Within r2SCAN+rVV10, C20H12FeN8Pd (P-1) is found to have an energy above hull of 264 meV/atom, a cohesive energy of 5.37 eV/atom and a density of 1.94 g/cm³.

Within r2SCAN+U, BaMn2F6 (P-31m) is found to have an energy above hull of 26 meV/atom and a density of 3.99 g/cm³.

RbLiNpTe3 (Cmcm) was studied in r2SCAN+rVV10, where its energy above hull equals 36 meV/atom, its cohesive energy equals 3.70 eV/atom, its density equals 5.82 g/cm³ and its formation energy with spin-orbit coupling equals -1.215 eV/atom.

Within r2SCAN+rVV10, AgScP2Se6 (P-31c) is found to have an energy above hull of 0.0 meV/atom, a cohesive energy of 3.70 eV/atom and a density of 4.71 g/cm³.

K2PbNpS4 (P2/m) was studied in r2SCAN+rVV10, where its energy above hull equals 0.0 meV/atom, its cohesive energy equals 4.27 eV/atom, its density equals 4.97 g/cm³ and its formation energy with spin-orbit coupling equals -1.464 eV/atom.

Ag2MnSiSe4 (Pmn21) was studied in r2SCAN+rVV10, where its energy above hull equals 25 meV/atom, its cohesive energy equals 3.64 eV/atom and its density equals 5.25 g/cm³.

Experiment gives Lu2Te3 (Fddd) a density of 7.8 g/cm³ (orthorhombic, 298 K). Lu2Te3 (Fddd) was studied in r2SCAN+rVV10, where its energy above hull equals 0.0 meV/atom, its cohesive energy equals 4.89 eV/atom, its density equals 7.49 g/cm³ and its formation energy with spin-orbit coupling equals -1.539 eV/atom.

Measurements on Ca2YW2O8(AsO4) (I41/a) find a density of 5.95 g/cm³ (paraniite-(Y), single crystal, calculated from X-ray cell). Ca2YW2O8(AsO4) (I41/a) was studied in DFT (r2SCAN), where its energy above hull equals 0.0 meV/atom, its cohesive energy equals 6.19 eV/atom, its density equals 5.94 g/cm³ and its formation energy with spin-orbit coupling equals -2.788 eV/atom.

Within DFT (r2SCAN), LiTlS2 (Pna21) is found to have an energy above hull of 0.0 meV/atom, a cohesive energy of 3.15 eV/atom, a density of 4.80 g/cm³ and a formation energy with spin-orbit coupling of -0.755 eV/atom.

Cs5S3 (I4/m) was studied in r2SCAN+rVV10, where its energy above hull equals 12 meV/atom, its cohesive energy equals 2.88 eV/atom and its density equals 4.26 g/cm³.

Cu6CrO8 (Pm-3) was studied in r2SCAN+U, where its energy above hull equals 141 meV/atom and its density equals 5.95 g/cm³.

In the lab, NaI·2H2O (P-1) shows a density of 2.448 g/cm³ (293.95 K) and a formation enthalpy of -883.2 kJ/mol for NaI(H2O)2 (298 K). NaI·2H2O (P-1) was studied in r2SCAN+rVV10, where its energy above hull equals 0.0 meV/atom, its cohesive energy equals 3.38 eV/atom, its density equals 2.61 g/cm³ and its formation energy with spin-orbit coupling equals -1.171 eV/atom.

Cs2La2US6 (C2/m) was studied in r2SCAN+rVV10, where its energy above hull equals 32 meV/atom, its cohesive energy equals 5.21 eV/atom, its density equals 4.32 g/cm³ and its formation energy with spin-orbit coupling equals -2.077 eV/atom.

C6H24F6N2O2Sn (C2/m) was studied in r2SCAN+rVV10, where its energy above hull equals 72 meV/atom, its cohesive energy equals 3.90 eV/atom, its density equals 1.81 g/cm³ and its formation energy with spin-orbit coupling equals -0.819 eV/atom.

Within r2SCAN+rVV10, K2NbBrCl6 (P1) is found to have an energy above hull of 80 meV/atom, a cohesive energy of 3.55 eV/atom and a density of 2.30 g/cm³.

Within DFT (r2SCAN), TaNbPt2Ga2 (Pm) is found to have an energy above hull of 0.0 meV/atom, a cohesive energy of 5.95 eV/atom, a density of 12.21 g/cm³ and a formation energy with spin-orbit coupling of -0.717 eV/atom.

GdFeB4 (Pbam) was studied in DFT (r2SCAN) (remark: One compound that might be among its lowest competing phases, Gd2Fe7B7 (from the Materials Project, space group Pccn, with 128 atoms in its primitive cell), went uncalculated, so the energy above the hull may be too low), where its energy above hull equals 0.0 meV/atom.

Within r2SCAN+rVV10, Ca4Bi2Te (I-42d) is found to have an energy above hull of 0.0 meV/atom, a cohesive energy of 3.67 eV/atom, a density of 5.38 g/cm³ and a formation energy with spin-orbit coupling of -1.299 eV/atom.

Measurements on SiO2 (phase not stated) find a cohesive energy of 424 kcal/mol, or 6.13 eV per atom. Measurements on SiO2 (α-moganite, C2/c) find a density of 2.59 g/cm³. Within DFT (r2SCAN), SiO2 (C2/m) is found to have an energy above hull of 19 meV/atom, a cohesive energy of 6.45 eV/atom and a density of 1.81 g/cm³.

CsSn2VBr8 (P-1) was studied in r2SCAN+U+rVV10, where its energy above hull equals 43 meV/atom, its density equals 4.41 g/cm³ and its formation energy with spin-orbit coupling equals -1.111 eV/atom.

Within DFT (r2SCAN), Na2Mo4O13 (P-1) is found to have an energy above hull of 5 meV/atom, a cohesive energy of 5.39 eV/atom and a density of 4.03 g/cm³.

As measured, (Na2O)0.30(B2O3)0.70 (alloy, amorphous) has a density of 2.34 g/cm³ (annealed glass, batch composition, Archimedes in kerosene). Na3B7O12 (P-1) was studied in DFT (r2SCAN), where its energy above hull equals 0.0 meV/atom, its cohesive energy equals 6.21 eV/atom and its density equals 2.40 g/cm³.

NaMgFeF6 (P321) was studied in r2SCAN+U, where its energy above hull equals 5 meV/atom and its density equals 3.29 g/cm³.

Cu2IBr3 (Pm) was studied in r2SCAN+rVV10, where its energy above hull equals 9 meV/atom, its cohesive energy equals 2.71 eV/atom, its density equals 5.12 g/cm³ and its formation energy with spin-orbit coupling equals -0.346 eV/atom.